MgHf2Rh4Zn (R-3m); r2SCAN meta-GGA; states at the Fermi level per eV per atom of its element (Hf 5d) 0.28; states at the Fermi level per eV per atom of its element (Rh 4d) 0.11; states at the Fermi level per eV per atom of its element (Zn 3d) 0.004
Li₂Pb₃PuS₆ (#12); r2SCAN meta-GGA; electron mass (at 16° from the normal to the bc plane) 7.5 m_e; electron mass (at 16° from c) 20 m_e; electron mass (along b) 22 m_e
NaH2AsO4·H2O (P21/m); r²SCAN+rVV10 shifted to the HSE06 gap; refractive index at 589 nm (along b) 1.56; refractive index at 589 nm (at 9° from a) 1.57; refractive index at 589 nm (nearly perpendicular to the ab plane) 1.60 [experiment: NaH2AsO4(H2O) (phase not stated): refractive index 1.5535 (at 589 nm, anisotropic crystal)]
CeCm₄O₁₀ (#139); r2SCAN meta-GGA; wavelength (dip in reflectance) 440 nm; reflectance (dip in reflectance) 16 %
Fm3̄m barium fluoride (111) grown on P1̄ HZO(001) [baddeleyite (001)]; r²SCAN+rVV10; work of separation 1.27 J/m²; shortest distance across 2.15 Å; interface dipole -2.38 eV
NaNpTaO₆ (#163); r²SCAN+U; theoretical band gap 2.4 eV
HfCuAl (#74); r2SCAN meta-GGA; site moments (Hf) 0.49 μB; site moments (Cu) 0.06 μB
Im-3m Li(110) on P63/mmc PtSb(10-10); r²SCAN+rVV10; work of separation 1.99 J/m²; shortest distance across 2.60 Å; contact potential -1.37 eV
YPt₂Al (#166), neutral antisite Al on the Pt sublattice, 32-atom cell, chemical potentials of the pure elements; optB86b-vdW (remark: doubtful: it includes the strain energy of another functional's geometry); defect formation energy 0.9 eV
BaYTe₂F (#123); r²SCAN+rVV10 shifted to the HSE06 gap; refractive index at 589 nm (across c) 3.13; refractive index at 589 nm (along c) 2.35
BaSiN2 (Cmce); Boltzmann equation in r²SCAN+rVV10; share of the lattice thermal conductivity that is tunnelling between modes at 300 K by the Boltzmann equation in r2SCAN 2.84 %; ratio of the best direction's lattice thermal conductivity to the worst's at 300 K by the Boltzmann equation in r2SCAN 2.22; lattice thermal conductivity in its worst direction at 300 K by the Boltzmann equation in r2SCAN 4.76 W/(m K); mean width of the phonons, as a share of their frequency, at 300 K by the Boltzmann equation in r2SCAN 1.19 %; mean lattice thermal conductivity at 300 K by the Boltzmann equation in r2SCAN 8.51 W/(m K)
Sr12Mn6O23 (P-1); r²SCAN+U; mean electron mass 0.59 electron masses
Sc2Co3Zn (P63/mmc); r2SCAN meta-GGA; absorption of a small sphere in water (400 to 700 nm) 15 μm²/μm³; absorption of a small sphere in water (700 to 1350 nm) 4.4 μm²/μm³
ordered TiS₀.₅Se₁.₅ (#6); rev-vdW-DF2; density of states within about 0.2 eV of the Fermi level 0.261 states/eV per atom
As₃₃Se₆₇ glass; r²SCAN+rVV10 (remark: a learned potential made the glass); harmonic heat capacity (500 K) 0.315 J/(g K); harmonic heat capacity (600 K) 0.317 J/(g K)
Ca3Ga2P4 (C2/c), at 300 K; r2SCAN meta-GGA; median free path (heat carriers) 28 nm; median speed (heat carriers) 3.2 km/s; median lifetime (heat carriers) 8.1 ps
perovskite calcium hafnium sulfide; HSE06 hybrid DFT; theoretical least direct gap 2.32 eV
Sc₄ZnGa (#11); r2SCAN meta-GGA; permittivity at 633 nm (ε1) -1.2; permittivity at 633 nm (ε2) 17
Mn₂PdS₄ (#227); r2SCAN meta-GGA; colour CIELAB (L*) 68; colour CIELAB (a*) 10; colour CIELAB (b*) -3; colour CIELAB (C*) 10
Sc₂PdAu (#123); r2SCAN meta-GGA; colour CIELAB (L*) 67; colour CIELAB (a*) 10; colour CIELAB (b*) 24; colour CIELAB (C*) 26
Sc2Co3Ir (R-3m); r2SCAN meta-GGA; states at Fermi level with spin-orbit coupling 0.71 per eV per atom; cohesive energy with spin-orbit coupling 5.21 eV/atom
barytocalcite barium calcium carbonate; an estimate of Ce³⁺'s light (PBEsol ΔSCF and a learned potential's force constants, scaled to measurement); estimated energy of Ce³⁺'s 5d-4f emission 3.36 eV
CoPt₄ (#166); r2SCAN meta-GGA; log moment slope with log volume 0.29; hydrostatic bulk modulus 251 GPa
La₃YAg₂ (#26); r2SCAN meta-GGA; mean Bader charge (La) 0.94 e; mean Bader charge (Y) 1.19 e; mean Bader charge (Ag) -2.00 e